Task: estimate the r²SCAN result for Ba2In [Pnma, No. 62].
Answer: energy above hull 10 meV/atom, cohesive energy 2.59 eV/atom, states at Fermi level 1.28 per eV per atom, unenhanced Sommerfeld coefficient 9.03 mJ/(mol K²) and density 4.83 g/cm³

Q: What does PET-OMAD-S (machine-learned potential) give for rock-salt ZnO [Fm-3m]?
A: The mean linear thermal expansion coefficient at 300 K is 17.94 10⁻⁶/K, the mean Grüneisen parameter at 300 K is 2.581, the heat capacity at constant pressure at 300 K is 45.04 J/(mol K) and the entropy at 298.15 K is 48.50 J/(mol K).
Measurements on ZnO (Fm-3m) find a linear thermal expansion coefficient of 15.9 10⁻⁶/K (nanostructure, 298 K, X-ray powder diffraction). Measurements on ZnO (P63mc) find a Grüneisen parameter of 0.81 and a heat capacity of 41.1 J/(mol K) (298 K). Measurements on ZnO (zincite, P63mc) find a standard entropy of 43.64 J/(mol K) (298 K).

Q: What does PBEsol+DMFT give for Ti2CrCo [Fm-3m, No. 225]?
A: The electronic heat capacity coefficient γ is 16.340 mJ/(mol K²).

Task: estimate the r²SCAN result for Ni10GeB3 [Fm-3m, No. 225].
Answer: energy above hull 21 meV/atom, cohesive energy 5.17 eV/atom, states at Fermi level 0.32 per eV per atom, unenhanced Sommerfeld coefficient 10.6 mJ/(mol K²) and density 8.34 g/cm³